Simulation summary

compound & symmetry & case & theory & volume [Å³ per atom] & experimental value \\
\hline
LaAc2NpO8 & P2/m & - & DFT (r2SCAN) & 15.5 & - \\
Si5O4N4 & Pmn21 & - & DFT (r2SCAN) & 13.3 & - \\
La3CuSnSe7 & P63 & +2.4% biaxial strain in the (0001) plane & DFT (r2SCAN) & 27.3 & - \\
IrTe3 & P21/c & - & r2SCAN+rVV10 & 27.9 & - \\
K3Tl2InI6 & Cm & - & DFT-PBEsol & 42.2 & - \\
Y3RuPt2 & Cmmm & - & DFT (r2SCAN) & 20.5 & - \\
CsRbLi2S2 & P4mm & - & DFT-PBEsol & 24.1 & - \\
La3Cu2Al7 & R-3m & - & DFT (r2SCAN) & 20.0 & - \\
Mg3ZnSeTe3 & Pm & - & DFT (r2SCAN) & 30.6 & - \\
gold(I) phosphide & Pmmn & - & DFT (r2SCAN) & 18.4 & - \\
CuAu-ordered copper aluminium diselenide & P-4m2 & - & rVV10 & 21.9 & CuAlSe2 (I-42d): volume = 21.54 Å³/atom (diffraction) \\
BeAl2GeAs4 & I-42m & - & DFT (r2SCAN) & 21.4 & - \\